{"formula": "Mg₅SnSe₄Te₂", "sg": "Pmm2", "xc": "DFT-LDA", "computed E_gap [eV]": 0.00}
{"formula": "Y3NiIn2Al3", "sg": "P-62m", "xc": "PBEsol+DMFT", "computed E_gap [eV]": 0.00}
{"formula": "NaAg2ThCl8", "sg": "P2/m", "xc": "HSE06 hybrid DFT", "computed E_gap [eV]": 0.31}
{"formula": "La₆Al₂GeS₁₄", "sg": "P3", "xc": "HSE06 hybrid DFT", "computed E_gap [eV]": 2.95}
{"formula": "La2ThPaN4", "sg": "P2/m", "xc": "r2SCAN meta-GGA", "computed E_gap [eV]": 0.00}
{"formula": "(0001) Nb₂Co₃Zn₂ surface", "sg": "R3̄m", "case": "t_film = 12.6 Å", "xc": "DFT (PBEsol)", "computed E_gap [eV]": 0.00}
{"formula": "TaRhCu₄", "sg": "F4̄3m", "xc": "DFT-LDA", "computed E_gap [eV]": 0.00}
{"formula": "C6H4ClN3", "sg": "P-1", "case": "at 1 GPa", "xc": "rVV10", "computed E_gap [eV]": 2.66}
{"formula": "Be₄CdTe₅", "sg": "I4̄m2", "xc": "PBEsol0", "computed E_gap [eV]": 3.14}
{"formula": "Mg2NbO2F3", "sg": "Imm2", "xc": "HSE06 hybrid DFT", "computed E_gap [eV]": 2.26}
{"formula": "CuMn2CrO6", "sg": "P1", "xc": "HSE06 hybrid DFT", "computed E_gap [eV]": 1.21}
{"formula": "La15MoO16Se3S8Cl", "sg": "Pm", "xc": "HSE06 hybrid DFT", "computed E_gap [eV]": 1.68}
{"formula": "In₂Al₃P₃As₂", "sg": "R3m", "xc": "HISS", "computed E_gap [eV]": 1.79}
{"formula": "chalcopyrite CdSnP₂", "experimental value": "band gap = 1.17 eV (chalcopyrite, 298 K, direct)", "xc": "HSEsol", "computed E_gap [eV]": 1.20}
{"formula": "K₂PuAl₂Sb₄", "sg": "C2/m", "xc": "HSE06 hybrid DFT", "computed E_gap [eV]": 0.00}
{"formula": "Fe₇Ta₃O₁₈", "sg": "P312", "xc": "r2SCAN meta-GGA", "computed E_gap [eV]": 1.31}
{"formula": "BaIrAs₂", "case": "(001) film, around 11 Å in thickness, indices relative to the ordered structure's axes, outermost Ir exchanged for Ru", "xc": "HSE06 hybrid DFT", "computed E_gap [eV]": 0.00}
{"formula": "Pt₂Zn₂Si", "sg": "P3̄m1", "case": "at the lattice parameters of Pt₂Zn₂Ge", "xc": "HSE06 hybrid DFT", "computed E_gap [eV]": 0.00}
{"formula": "ZnH(OH)", "sg": "P3m1", "xc": "DD-r2SCANH with spin-orbit coupling", "computed E_gap [eV]": 5.09}
{"formula": "G-phase Nb₆Co₁₆Ge₇", "xc": "r2SCAN meta-GGA", "computed E_gap [eV]": 0.00}
{"formula": "GeI₂", "sg": "P6₃mc", "experimental value": "GeI2 (P-3m1): band gap = 2.59 eV (optical measurement)", "xc": "DSH", "computed E_gap [eV]": 2.78}
{"formula": "V2O5", "sg": "Pnma", "experimental value": "V2O5 (Pmmn): band gap = 2.1 eV", "xc": "HSE06 hybrid DFT", "computed E_gap [eV]": 3.60}
{"formula": "K₄CeSm₃S₈", "sg": "R3̄m", "xc": "HSE06 hybrid DFT", "remark": "4f levels left out", "computed E_gap [eV]": 2.82}
{"formula": "PtVSe₅", "sg": "Cmcm", "xc": "HSE06 hybrid DFT", "computed E_gap [eV]": 0.00}
{"formula": "Rb2ErGaF6", "sg": "Fm-3m", "xc": "HSE06 hybrid DFT", "remark": "4f levels left out", "computed E_gap [eV]": 5.02}
{"formula": "CsMgSbBr₆", "sg": "P312", "xc": "BEEF-vdW", "computed E_gap [eV]": 3.03}
{"formula": "Mg₂Sb₃(BF₄)₄F₉", "sg": "P3", "xc": "DD-r2SCANH with spin-orbit coupling", "computed E_gap [eV]": 9.47}
{"formula": "In5N2P2As", "sg": "R3m", "case": "+2.4% biaxial strain in the (0001) plane, other dimensions held", "xc": "r2SCAN+SOC", "computed E_gap [eV]": 0.00}
{"formula": "KGeP", "sg": "P6₃mc", "xc": "HSE06 hybrid DFT", "computed E_gap [eV]": 1.37}
{"formula": "Cd4ZnS5", "sg": "R3m", "xc": "r2SCAN meta-GGA", "computed E_gap [eV]": 1.62}
{"formula": "NbCu₂", "sg": "P6/mmm", "case": "at the lattice parameters of NbAu₂", "xc": "MS-PBEl", "computed E_gap [eV]": 0.00}
{"formula": "BaSrAg₂O₈", "sg": "P1", "case": "at the lattice parameters of BaSrCu₂O₈", "xc": "MN15", "computed E_gap [eV]": 4.25}